Computed values

1. Mg2 O4 Si1 (Fd-3m), temperature: 300, grain: 20: DFT (PBEsol) phonon thermal conductivity κ_ph in the best heat-conducting direction at room temperature (Boltzmann transport, PBEsol functional) 30.19 W/mK, average κ_L at room temperature without isotope scattering (PBEsol, phonon BTE) 31.12 W/mK, relative contribution of four-phonon processes to the scattering of heat-carrying modes at room temperature, from the Boltzmann transport equation with the PBEsol functional 3.8 %, mean free path at which the normalised cumulative κ_ph reaches 0.5 at room temperature in PBEsol BTE calculations 58.5 nm, κ_L along a at room temperature (PBEsol, phonon BTE) 30.19 W/mK, lattice thermal conductivity along the b axis at room temperature from the Boltzmann transport equation with PBEsol 30.19 W/mK [experiment: Mg2 O4 Si1 (forsterite, Pnma): thermal conductivity = 5.06 W/(m K)]
2. orthorhombic MgSiN2 (Pna21), temperature: 300, grain: 1000: DFT (PBEsol) phonon thermal conductivity κ_ph in the best heat-conducting direction at room temperature (Boltzmann transport, PBEsol functional) 55.09 W/mK, average κ_L at room temperature without isotope scattering (PBEsol, phonon BTE) 54.84 W/mK, relative contribution of four-phonon processes to the scattering of heat-carrying modes at room temperature, from the Boltzmann transport equation with the PBEsol functional 2.3 %, mean free path at which the normalised cumulative κ_ph reaches 0.5 at room temperature in PBEsol BTE calculations 194.8 nm, κ_L along a at room temperature (PBEsol, phonon BTE) 47.92 W/mK, lattice thermal conductivity along the b axis at room temperature from the Boltzmann transport equation with PBEsol 55.09 W/mK [experiment: thermal conductivity = 23 W/(m K) (polycrystal, 300 K)]